Calculated properties

When δ-Ni₂Si(100) with a bcc Mo(110) overlayer is calculated with r2SCAN+rVV10, the separation work is 4.56 J/m^2, the d_min (film–substrate) is 2.35 angstrom and the ΔΦ (Mo relative to Ni₂Si) is 0.11 eV. We ran r²SCAN on RbK(BH4)2 [R-3m] and found that its electron density-of-states effective mass is 1.4 m₀, its conduction band effective density of states N_c at room temperature is 4.3e+19 per cm³, its energy separation to the next conduction band is 1.26 eV, its hole effective mass is 5.9 m₀, its m_dh* is 8.8 m₀ and its effective DOS N_v (T = 300 K) is 6.6e+20 per cm³. When NbAg₂O₃ [R-3] is calculated with r2SCAN+rVV10, the crystallographic density D_x is 6.85 g/cc, the energy above the convex hull of competing phases is 22 meV atom⁻¹, the cohesive energy is 5.35 eV atom⁻¹ and the DOS at E_F is 0.04 per eV per atom. When Ba₃SeS₂ [Immm] (evaluated at temperature T = 600 K) is calculated with r2SCAN+rVV10, the percentage ratio of third-order to harmonic forces under classical thermal sampling is 27, the percent of heat-carrying phonon scattering due to four-phonon processes is 14 and the coherences' conductivity κ_C as a percentage of total lattice thermal conductivity is 6. When ScIrGe [Pnma] is calculated with HSE06+SOC, the σ_a/τ (undoped, 300 K) is 7.5 ×10¹⁸ per Ω m s, the σ_a/τ (undoped, 600 K) is 11 ×10¹⁸ per Ω m s, the σ_a/τ (undoped, 900 K) is 15 ×10¹⁸ per Ω m s, the b-axis electrical conductivity per relaxation time σ/τ of the undoped material at room temperature is 10 ×10¹⁸ per Ω m s, the b-axis electrical conductivity per relaxation time σ/τ of the undoped material at 600 K is 16 ×10¹⁸ per Ω m s and the b-axis electrical conductivity per relaxation time σ/τ of the undoped material at 900 K is 24 ×10¹⁸ per Ω m s. We ran r²SCAN on Zn₂Y [Imma] and found that its mean Bader basin volume V_Bader of Y is 16.6 Å^3 and its mean Bader basin volume V_Bader of Zn is 21.3 Å^3. When Cs2SiO2F2 [Pnma] (temperature: 300) is calculated with Boltzmann equation in r2SCAN, the average phonon broadening relative to mode frequency at room temperature from the BTE with the r2SCAN functional is 40.50 %. When Lu2SiSe [R-3m] is calculated with r²SCAN, the N(E) within ~0.2 eV of E_F is 0.159 states/eV per atom and the Fermi velocity averaged over the Fermi surface is 5.762 10⁵ m/s. When bcc chromium (-1% equibiaxial strain in (001)) is calculated with OFR2, the N(E) within ~0.2 eV of E_F is 0.649 states/eV per atom, the Fermi velocity averaged over the Fermi surface is 5.529 10⁵ m/s, the E(ε) − E(0) is 4.313 meV atom⁻¹ and the avg. in-plane stress (+ = tension) is -6.331 GPa. When Pb2U3O11 [Cm] is calculated with r²SCAN, the B_0 is 72 GPa. We ran r2SCAN+D3(BJ)-ATM on Na2AlInH8 [Amm2] and found that its relative permittivity ε_r (electronic contribution, averaged over directions) is 2.885 and its orientationally averaged refractive index in the long-wavelength limit is 1.699. When largely disordered HfPb on amorphous Al2O3 with 7 O/nm² between them is calculated with r2SCAN with HSE06 band edges (remark: a learned potential made the glass; doubtful), the Schottky barrier to the valence band is 4.041 eV. When NiMnO2(OH) [Cmc21] (at 600 K) is calculated with r2SCAN+U, the median group speed of heat-carrying modes in the direction of best heat conduction is 3.3 km/s and the τ_median of heat carriers along the axis of largest κ is 2.9 ps. We ran r²SCAN on AlCu₄Sr₂Si [P-3m1] and found that its zz component of the Sr electric-field-gradient tensor in its principal axis system is -7.67 ×10²¹ V/m², its Sr quadrupolar asymmetry parameter η_Q is 0.00, its absolute value of the nuclear quadrupole coupling constant of strontium is 56.5 MHz, its highest pure quadrupole resonance frequency of strontium is 9.42 MHz, its zz component of the Al electric-field-gradient tensor in its principal axis system is 4.07 ×10²¹ V/m² and its Al quadrupolar asymmetry parameter η_Q is 0.00. We ran SevenNet-0 (machine-learned potential) on Cr2Fe3CoGa2C2 [Fmmm] and found that its formation enthalpy is -0.2 eV atom⁻¹. We ran PBEsol+DMFT at 600 K with J = 0.35 eV, paramagnetic on CrTa17N9 [Cm] (j: 0.35, double counting: following, bands: pbesol, kelvin: 600) and found that its E_g (DMFT, paramagnetic) is 0.0 eV, its mass enhancement m*/m from DFT+DMFT is 1.08, its DMFT electronic specific heat coefficient per formula unit is 32.1 mJ/(mol K²), its largest long-lived local moment of the paramagnet along a single axis from dynamical mean-field theory is 0.40 μ_B and its largest instantaneous local magnetic moment along one axis from DMFT is 1.82 μ_B. When AuGeTeO₆ [C2/c] is calculated with r²SCAN, the Néel point is 58 K, the T_ord (mean field) is 141 K, the Curie–Weiss θ is -134 K, the total magnon bandwidth W_mag is 86 meV, the speed of the fastest magnons is 84 km/s and the minimum spin-wave velocity is 16 km/s. When CuIrHf [Cmcm] (-0.75% equibiaxial strain in (010)) is calculated with PBEsol, the lowest optical phonon frequency at Γ (imaginary shown as negative) is 85.45 cm^-1. We ran r²SCAN on Al₂IrRhCo₂Ti₂ [P-4m2] and found that its spontaneous magnetization is 0.007 T and its spin polarization at the Fermi level is 2 %. We ran r²SCAN on CrCo2Ir [P4/mmm] and found that its magnetic moment is 0.2 μ_B/atom. We ran r²SCAN on K₇(P₆O₁₈)(NO₃)·H₂O [P1] and found that its average partial charge on potassium by Bader partitioning is 0.89 e, its average partial charge on phosphorus by Bader partitioning is 3.84 e, its average partial charge on nitrogen by Bader partitioning is 0.89 e, its average partial charge on hydrogen by Bader partitioning is 0.62 e and its average partial charge on oxygen by Bader partitioning is -1.43 e. We ran r²SCAN on FeCo2Sn [P4/mmm] and found that its magnetic moment is 1.5 μ_B/atom. As measured, FeCo2Sn (Fm-3m) has a saturation moment per atom of 1.295 μB (film, 5 K, magnetometry). We ran r²SCAN on PdAs2O6 [P-31m] (at 300 K) and found that its percentage ratio of third-order to harmonic forces under classical thermal sampling is 12, its percent of heat-carrying phonon scattering due to four-phonon processes is 3 and its coherences' conductivity κ_C as a percentage of total lattice thermal conductivity is 1. We ran LDA on the (10-10) surface of Y3CBi [P63/mmc] (11.7 Å film) and found that its workfunction is 3.1 eV. We ran r²SCAN on ZnMg₂Sc [Cmcm] and found that its calculated bandgap is 0.0 eV. When a neutral vacant barium site (VBa) in Ba₅Si₂As [I4/mcm] (4c position, (x, y, z) = (0, 0, 0), barium-rich environment) is calculated with r²SCAN (remark: Another defect let the crystal relax to a form that is 6 meV per atom lower, so the crystal is unstable at 0 K, and these numbers are for the undistorted form), the unrelaxed defect formation energy is 1.57 eV and the variation of the total magnetic moment is -1.2 μ_B. We ran r²SCAN on Cu₂BaSe₂ [I4/mmm] and found that its cell volume per atom is 22 Å³ per atom. Experimentally, Cu2BaSe2 (I4/mmm) has a volume of 21.52 Å³/atom (diffraction). When SrTiN2 [P4/nmm] (at 300 K) is calculated with r²SCAN, the percentage ratio of third-order to harmonic forces under classical thermal sampling is 13, the percent of heat-carrying phonon scattering due to four-phonon processes is 7 and the coherences' conductivity κ_C as a percentage of total lattice thermal conductivity is 2. When Rh₄La₂Sb₃ [Cmce] is calculated with r²SCAN, the Re(ε) at 633 nm is 2.6 and the imaginary part of the dielectric constant at a wavelength of 633 nm is 18. When Ir₂MnZr₃ [Cmmm] is calculated with r²SCAN, the D(E_F) is 0.84 per eV per atom. When ErSeO₃F [P2₁/c] is calculated with r²SCAN, the frequency of the strongest IR mode is 747 cm^-1, the integrated intensity of the strongest infrared absorption band is 600 km/mol, the total infrared absorption intensity is 3276 km/mol and the highest polar longitudinal optical phonon frequency is 875 cm^-1. When the carbon-silicon pair (CB–SiB) in boron nitride [F-43m] is calculated with HSE06 (remark: at or just beyond a band edge in HSE06), the charge-state transition level (0/1-) referenced to the VBM is 5.82 eV and the charge-state transition level (0/1-) under the CBM is -0.02 eV.